We ran HSE06@PBE on Al2SiO5 (C2/c) and found that its computed VBM–CBM gap is 7.42 eV. When Al2SiO5 (Pnma) is measured, the band gap is 9.1 eV (single crystal, XPS valence edge plus core-level electron energy loss onset).

We ran rSCAN on zinc-blende ZnO (+3% biaxial strain in the (111) plane) and found that its computed VBM–CBM gap is 1.02 eV. Experimentally, unstrained ZnO (zinc blende, F-43m) has a band gap of 3.27 eV.

We ran HSE on antifluorite lithium telluride (+2.4% uniaxial strain along [111], other dimensions held) and found that its computed VBM–CBM gap is 3.58 eV.

We ran PW91 on zinc-blende GaAs (F-43m) (-1.5% biaxial strain in the (111) plane) and found that its computed VBM–CBM gap is 0.41 eV. Measurements on unstrained GaAs (zincblende, F-43m) find a band gap of 1.42 eV (300 K, spectroscopic ellipsometry).

When Tl$_{2}$TeS$_{2}$ (Cmc2$_{1}$, no. 36) is calculated with r²SCAN+rVV10, the computed VBM–CBM gap is 0.43 eV.

When TiHO (Pmmn) is calculated with rev-vdW-DF2, the computed VBM–CBM gap is 0.00 eV.

We ran HSE on Y$_{2}$Mg$_{7}$S$_{10}$ (C2/m, no. 12) and found that its computed VBM–CBM gap is 3.21 eV.

When MoSeBr (F-43m, no. 216) is calculated with HSE06+D3, the computed VBM–CBM gap is 1.78 eV.

We ran optB88-vdW on a thin (010)-oriented layer of TiMo (about 12 Å thick ({110} on the underlying cubic axes), with Ni for the outermost Ti) and found that its computed VBM–CBM gap is 0.00 eV.

We ran GGA-PBEsol on ordered K$_{0.5}$Li$_{0.5}$F (P4/mmm, no. 123) and found that its computed VBM–CBM gap is 5.66 eV.

We ran DD-r²SCANH with spin-orbit coupling on BaSO4 (Pnma) and found that its computed VBM–CBM gap is 10.35 eV.

We ran r²SCAN+rVV10 on Cs$_{2}$Au$_{2}$ICl$_{5}$ (I4mm, no. 107) and found that its computed VBM–CBM gap is 0.82 eV.

When 2H-silicon carbide (P6$_{3}$mc, no. 186) is calculated with rSCAN, the computed VBM–CBM gap is 2.70 eV. In the lab, it shows a band gap of 3.33 eV (2H, indirect).

We ran HSE on Ta$_{2}$O$_{3}$Cl$_{4}$ (C2/m, no. 12) and found that its computed VBM–CBM gap is 4.04 eV.

We ran HSE on BaHgO$_{2}$ (P6$_{3}$/mmc, no. 194) and found that its computed VBM–CBM gap is 3.97 eV.

When Ba$_{4}$InNbO$_{8}$ (Cmmm, no. 65) is calculated with HSE, the computed VBM–CBM gap is 4.60 eV.

We ran DD-r²SCANH with spin-orbit coupling on lead hafnate (R3m, no. 160) and found that its computed VBM–CBM gap is 4.37 eV. In the lab, PbHfO3 (perovskite, Pbam) shows a band gap of 3.4 eV (optical measurement).

We ran r²SCAN on a tungsten dinitride(11-20) slab (P-6m2, no. 187) (4.3 Å film) and found that its computed VBM–CBM gap is 0.00 eV.

We ran HSE on Rb$_{2}$AgBrF$_{8}$ (Immm, no. 71) and found that its computed VBM–CBM gap is 2.86 eV.

We ran r²SCAN+rVV10 on Hg$_{2}$UO$_{4}$ (Cmmm, no. 65) and found that its computed VBM–CBM gap is 2.04 eV.

We ran HSE on RbVCl$_{3}$F$_{3}$ (R3m, no. 160) and found that its computed VBM–CBM gap is 2.49 eV.

When ordered Hg$_{0.5}$Zn$_{0.5}$O (R-3m, no. 166) is calculated with DD-r²SCANH with spin-orbit coupling, the computed VBM–CBM gap is 2.51 eV.

We ran DD-RSH-CAM with spin-orbit coupling on fluoroperovskite cesium calcium fluoride and found that its computed VBM–CBM gap is 12.84 eV.

When Sr3SiO (R-3c) is calculated with HSE, the computed VBM–CBM gap is 0.63 eV. As measured, Sr3SiO (Pnma) has a band gap of 0.84 eV (powder, diffuse reflectance).

When RbCdBr3 (P63/mmc) is calculated with HSE, the computed VBM–CBM gap is 4.01 eV.

We ran GW (G0W0 from r²SCAN) on K2HgSnSe4 (I-42m) (start: r²SCAN) and found that its computed VBM–CBM gap is 2.87 eV. As measured, K2HgSnSe4 (tetragonal) has a band gap of 2.01 eV.

We ran PBEsol+D3(BJ) on lithium zinc antimonide (P4/nmm, no. 129) and found that its computed VBM–CBM gap is 0.00 eV.

We ran r²SCAN on delafossite AgScO$_{2}$ (R-3m, no. 166) and found that its computed VBM–CBM gap is 2.50 eV. In experiments on it, the optical gap is 3.8 eV (powder, diffuse reflectance).

We ran DD-r²SCANH with spin-orbit coupling on Ba2LuSbO6 (Fm-3m) and found that its computed VBM–CBM gap is 6.65 eV.

When Cs$_{2}$AgYCl$_{6}$ (Fm-3m, no. 225) is calculated with GW (G0W0 from r²SCAN), the computed VBM–CBM gap is 6.32 eV.

When In2GaP3 (P-3m1) is calculated with RPBE+D3, the computed VBM–CBM gap is 0.00 eV.

We ran r²SCAN on Ni$_{12}$Al$_{8}$Si$_{4}$H (P1, no. 1) (no spin) and found that its computed VBM–CBM gap is 0.00 eV.